DFT results

formula & space group & system & functional & remark & result & measured \\
\hline
monoclinic Ag2HgSnTe3S & Cm, No. 8 & - & r2SCAN+rVV10 & - & density 6.44 g/cm³; energy above competing phases 46 meV/atom; cohesive energy 2.81 eV/atom & - \\
cubic Sr2Ir & Fm-3m, No. 225 & - & r²SCAN & - & unscreened plasma energy of free electrons 3.36 eV; lowest plasmon 0.82 eV; interband onset 1.05 eV; width of clear window above plasmon 0.24 eV; plasmonic quality −ε1/ε2 at 633 nm 0.28; sunlight absorbed by an opaque piece 55 % & - \\
orthorhombic Ba5Si2N6 & P212121, No. 19 & Al substituting for Si, lattice site 4a (0.19 0.38 0.15), host decomposition products as atomic reservoirs & r2SCAN with HSE06 band edges & - & formation energy with Fermi level in mid gap 0.45 eV & - \\
tetragonal CaMg2SbN & P4/mmm, No. 123 & - & r²SCAN & - & bulk over shear modulus 1.22; longitudinal sound speed 6.27 km/s; transverse sound speed 3.92 km/s; mean sound speed 4.32 km/s; Debye temperature 486 K; minimum lattice thermal conductivity 1.1 W/(m K) & - \\
rhombohedral Sc5Ti3N8 & R-3m, No. 166 & - & r²SCAN & - & compliances at 0 K (S11 + S12) 1.84 1/TPa; compliances at 0 K (S13) -0.42 1/TPa; compliances at 0 K (S33) 2.23 1/TPa & - \\
NaBa3Ru2O9 & P-3m1 & Cs substituting for Ba (site 1 of 2), 1 in 6 & PET-OMAD-S (machine-learned potential) & - & substitution energy 3.9 eV & - \\
monoclinic Y2Nb4Al3N3 & C2/c, No. 15 & - & r²SCAN & - & energy of formation -1.0 eV per atom & - \\
monoclinic LaCuMgFeO6 & Pc, No. 7 & - & r2SCAN+U & - & energy above hull 141 meV/atom; density 5.66 g/cm³ & - \\
tetragonal ZnCl2 (zinc dichloride) & I-42d, No. 122 & n-type conduction & HSE06 + spin-orbit coupling & - & highest power factor over relaxation time (300 K) 2.7 ×10¹⁰ W/(m K² s); highest power factor over relaxation time (600 K) 7.3 ×10¹⁰ W/(m K² s); highest power factor over relaxation time (900 K) 13 ×10¹⁰ W/(m K² s) & - \\
HfSiO4 & I41/amd & Si on Hf's site next to Ti on Hf's site & r²SCAN & - & binding energy (positive if they attract) (Si_Hf(+1) + Ti_Hf(0) → Si_Hf–Ti_Hf(+1)) 0.27 eV; binding energy (positive if they attract) (Si_Hf(0) + Ti_Hf(0) → Si_Hf–Ti_Hf(0)) 0.23 eV; binding energy (positive if they attract) (Si_Hf(0) + Ti_Hf(-1) → Si_Hf–Ti_Hf(-1)) 0.42 eV; binding energy (positive if they attract) (Si_Hf(-1) + Ti_Hf(-1) → Si_Hf–Ti_Hf(-2)) 0.15 eV; binding energy (positive if they attract) (Si_Hf(-2) + Ti_Hf(-1) → Si_Hf–Ti_Hf(-3)) -0.24 eV & - \\
hexagonal CaPt2Sn & P63/mmc, No. 194 & - & r²SCAN & - & electrons per atom (filled shells, Pt 5d) 9.2; band centre from the Fermi level (filled shells, Pt 5d) -3.10 eV; electrons per atom (filled shells, Sn 5s) 1.5; band centre from the Fermi level (filled shells, Sn 5s) -7.91 eV; electrons per atom (filled shells, Sn 5p) 2.8; band centre from the Fermi level (filled shells, Sn 5p) -3.72 eV & - \\
tetragonal Cr3Rh4Ga & I4/mmm, No. 139 & - & r²SCAN & - & volume 14 Å³ per atom & - \\
Sb2Te2Se & R3m & - & r2SCAN shifted to the HSE06 gap + spin-orbit coupling & - & refractive index at 589 nm (across c) 4.70; refractive index at 589 nm (along c) 6.76 & - \\
rhombohedral CaSn(BO3)2 & R-3, No. 148 & - & HSE06 & - & electronic permittivity 2.99; refractive index 1.73; birefringence 0.117; reflectance below the gap 0.071; electronic polarisability 10.5 Å³ per formula unit & refractive index = 1.778 (nordenskiöldine, dolomite type, at 589 nm, in the basal plane, natural mineral), size of the birefringence = 0.118 (nordenskioldine) \\
monoclinic MgMn2S4 & P2/m, No. 10 & - & r2SCAN + spin-orbit coupling & - & magnetic anisotropy constant 0.23 MJ/m³; magnetic anisotropy energy 0.092 meV per magnetic atom & - \\
orthorhombic La3FeO7 & Cmcm, No. 63 & - & r²SCAN & - & energy of formation -3.0 eV per atom & - \\
orthorhombic Zr2TaRu & Imm2, No. 44 & - & r²SCAN & - & width of hyperbolic range 0.00 eV; mean interband ε2 from 800 to 2500 nm 39 & - \\
Ba2NiRh & R3m & (0001) surface, ending in Ba over NiRh & r2SCAN+rVV10 & - & work function 2.6 eV & - \\
TaB2 (0001)/ScAlN2 (010) [wurtzite (10-10)] & - & - & r2SCAN+rVV10 & this method failed a lab check: work of separation & work of separation 2.39 J/m² & - \\
Ba6Pt2PdAu & R3 & Ni substituting for Pt (site 1 of 2), 1 in 6 & r2SCAN+rVV10 & - & substitution energy 2.3 eV & - \\
trigonal CdBrCl & P3m1, No. 156 & - & r2SCAN+rVV10 shifted to the HSE06 gap & - & refractive index at 589 nm (across c) 1.99; refractive index at 589 nm (along c) 1.95 & - \\
calcite-type ScBO3 & R-3c & - & r²SCAN & - & mean electron mass 1.60 electron masses & - \\
monoclinic Sr3Ag2Zn4 & C2/m, No. 12 & - & r²SCAN & - & elastic constant (C46) 1.9 GPa & - \\
monoclinic LiPb2YTe4 & P2/m, No. 10 & - & r2SCAN+rVV10 & - & energy of formation -1.0 eV per atom & - \\
triclinic Cr2Ti3Sb(PO4)6 & P1, No. 1 & - & r2SCAN+U & - & elastic constant (C44) 41.1 GPa; elastic constant (C55) 45.9 GPa; elastic constant (C66) 41.6 GPa; elastic constant (C14) -14.4 GPa; elastic constant (C15) -8.4 GPa; elastic constant (C16) -10.9 GPa & - \\
rhombohedral Bi2GeSe4 & R-3m, No. 166 & - & r2SCAN+rVV10 & - & elastic constant (C11) 93.0 GPa; elastic constant (C12) 24.2 GPa; elastic constant (C13) 22.0 GPa; elastic constant (C33) 44.1 GPa; elastic constant (C44) 22.5 GPa; elastic constant (C14) 10.5 GPa & - \\
KLuS2 (10-14)/TeO3 (01-12) interface & - & - & r2SCAN+rVV10 with HSE06 band edges & - & valence offset (film less substrate) 1.75 eV; conduction offset (film less substrate) 1.88 eV & - \\
CoMn2SiO4 & Cm & - & r2SCAN+U & - & highest phonon frequency 943 cm-1; highest longitudinal phonon frequency at gamma 929 cm-1; mean phonon frequency 358 cm-1; Debye temperature of the mean phonon frequency 687 K; widest phonon gap 275 cm-1; zero point energy 66.6 meV/atom & - \\
orthorhombic BaPb4Te2S3 & Imm2, No. 44 & - & GLLB-SC & - & hole mass (harmonic mean over directions) 0.203 m_e & - \\
orthorhombic PbUO2(SeO3)2 & Pmc21, No. 26 & Cl substituting for O, 4c position, (x, y, z) = (0.35, 0.35, 0.61), growth chemical potentials minimizing the defect's E_form & r2SCAN with HSE06 band edges & - & formation energy with Fermi level in mid gap 0.81 eV & - \\
tetragonal RbIn4 & I4/mmm, No. 139 & - & r²SCAN & - & field gradient Vzz (Rb) 1.02 ×10²¹ V/m²; field gradient's asymmetry (Rb) 0.00; quadrupole coupling size (Rb) 3.29 MHz; highest NQR line (Rb) 1.65 MHz & - \\
orthorhombic SiO2 (silicon dioxide) & Pna21, No. 33 & - & r²SCAN & - & calculated least direct gap 6.45 eV & SiO2 (P42/mnm): optical gap = 8.75 eV (single crystal, 290 K, optical absorption threshold) \\